Simulation summary

Task: estimate the PBEsol+D3(BJ) result for BeCuGaSe3 (space group #8).
Answer: volume 19.4 Å³/atom

Task: estimate the SOGGA result for Pd6Ge2Si (space group #174).
Answer: volume 14.3 Å³/atom

Task: estimate the MACE-MPA-0 (machine-learned potential) result for Ti3Se4 (space group C2/m) (at 6 GPa).
Answer: volume 18.5 Å³/atom

Q: What does r2SCAN give for Sr2Au2Sn (space group #15)?
A: The volume is 27.2 Å³/atom.

Q: What does MACE-MPA-0 (machine-learned potential) give for Ba2Zn2Se3S (space group #6)?
A: The volume is 35.9 Å³/atom.

Task: estimate the r2SCAN result for LiPd2Ag3 (space group #65).
Answer: volume 15.8 Å³/atom

Task: estimate the r2SCAN+rVV10 result for K3LaCl6 (space group #14).
Answer: volume 31.6 Å³/atom

Q: What does r2SCAN give for CuNbO3 (space group R-3)?
A: The volume is 11.4 Å³/atom.
When CuNbO3 (C2/m) is measured, the volume is 13.54 Å³/atom (diffraction).

Q: What does HSE06 give for Ag3SO4F (space group #215) (-1.2% (001) biaxial strain)?
A: The volume is 14.2 Å³/atom.

Q: What does r2SCAN+rVV10 give for In2Sn2Se5 (space group #12)?
A: The volume is 28.8 Å³/atom.

Q: What does r2SCAN+rVV10 give for PtC4O2N2H10Cl2 (space group #2)?
A: The volume is 10.3 Å³/atom.
Experimentally, it has a volume of 10.93 Å³/atom (100 K, diffraction).

Q: What does PBEsol give for Ca4PBiBrCl (space group #10)?
A: The volume is 28.3 Å³/atom.